DFT results

| Crystal | Symmetry | System | Method | Remark | Result | experimental value |
|---|---|---|---|---|---|---|
| delafossite CuGaO2 | R-3m | - | PET-OMAD-S (machine-learned potential) | - | volume 10.9 Å3/atom | volume = 11.32 Å³/atom (diffraction) |
| Ga4SbAs3 | P-43m | neutral Ga-on-As antisite, 32-atom cell | GGA-PBE | - | mean outward relaxation of the nearest neighbours around the defect -0.013 Å; largest host-atom relaxation distance 0.108 Å | - |
| KNaN6 | P4/mcc | - | r²SCAN | - | B0 29 GPa; shear modulus 16 GPa; elastic modulus (E) 40 GPa | - |
| ScBH | R-3m | - | r²SCAN | - | volume 9.4 Å3/atom | - |
| CuScSTe | Pmm2 | zirconium substituting for scandium, on 1 of 8 sublattice sites | r²SCAN | - | cell parameter a 4.011 Å; lattice parameter b 4.814 Å; lattice constant c 4.492 Å; average distance from the impurity site to the 2 nearest atoms 2.453 Å; relative change in mean atomic volume -0.184 % | - |
| Cu8P | I4/mmm | - | r²SCAN | - | enthalpy of formation 0.01 eV atom⁻¹ | - |
| MnSrCl4 | P2/c | - | r2SCAN+U | - | enthalpy of formation -2.21 eV atom⁻¹ | - |
| VAuS2 | R3m | - | r²SCAN | - | density 7.18 g/cm³; decomposition energy (negative if stable) 20 meV/atom; atomization energy per atom 4.32 eV atom⁻¹; total density of states (TDOS) at EF 0.14 per eV per atom | - |
| GeBi4Te7 | P-3m1 | neutral Ge-on-Bi antisite (site 2 of 2), 36-atom cell | vdW-DF-cx | - | calculated widest gap in the density of states around EF 0.403 eV; calculated E_gap (HOMO-LUMO) 0.000 eV | undoped GeBi4Te7 (layered, alternating Bi2Te3 quintuple and GeBi2Te4 septuple layers, PbBi4Te7 type, P-3m1): band gap = 0.17 eV (single crystal, 23 K, ARPES) |
| AlB2-type MgB2 | - | at 20 GPa | r²SCAN | doubtful; without LO-TO splitting | top zone-centre optical mode 761 cm⁻¹ | - |
| Cu2Na4S3 | C2/m | - | r²SCAN | - | density 2.40 g/cm³; decomposition energy (negative if stable) 51 meV/atom; atomization energy per atom 3.24 eV atom⁻¹ | - |
| KTlC2O6 | R-3 | - | r2SCAN+rVV10 | - | enthalpy of formation -1.49 eV atom⁻¹ | - |